First-principles data

At the r²SCAN+rVV10 level, RbNaSnSe2 (space group Pnma, orthorhombic) shows an enthalpy of formation of -1.03 eV per atom.
At the r²SCAN+SOC level, TaSi2C3 (space group P3m1, trigonal) shows an enthalpy of formation of -0.10 eV per atom.
At the r²SCAN+rVV10 level, Pb2InSe2Cl (space group P63mc, hexagonal) shows an enthalpy of formation of -0.74 eV per atom.
According to MACE-MPA-0 (machine-learned potential), Ta2Te3Se (space group P3m1, trigonal) (remark: doubtful: it includes the strain energy of another functional's geometry) has an enthalpy of formation of -0.46 eV per atom.
At the r2SCAN meta-GGA level, K2Na3Au5H15 (space group I4/mmm) shows an enthalpy of formation of -0.18 eV per atom.
At the r²SCAN+rVV10 level, Si2Te3 (space group P-31m, trigonal) shows an enthalpy of formation of -0.07 eV per atom. When Si2Te3 (P-31c) is measured, the formation enthalpy is -18.6 kcal/mol (298 K).
At the r2SCAN meta-GGA level, orthorhombic NaTaO3 (space group Pnma, orthorhombic) shows an enthalpy of formation of -2.90 eV per atom. Measurements on it find a formation enthalpy of -1378 kJ/mol (orthorhombic perovskite, powder, 298 K, oxide melt solution calorimetry with thermochemical cycle).
According to r2SCAN meta-GGA, HfZr2 (space group P6/mmm, hexagonal) has an enthalpy of formation of -0.03 eV per atom.
According to r2SCAN meta-GGA, MgZnTe2 (space group P3m1) has an enthalpy of formation of -0.79 eV per atom.
At the r2SCAN meta-GGA level, NaBaBN2 (space group Aem2) shows an enthalpy of formation of -1.02 eV per atom.
According to r²SCAN+rVV10, Na2LiBe3As3 (space group P-6m2, hexagonal) has an enthalpy of formation of -0.51 eV per atom.
At the r2SCAN meta-GGA level, TaH2 (space group Fm-3m, cubic) (non-spin-polarized) shows an enthalpy of formation of -0.11 eV per atom.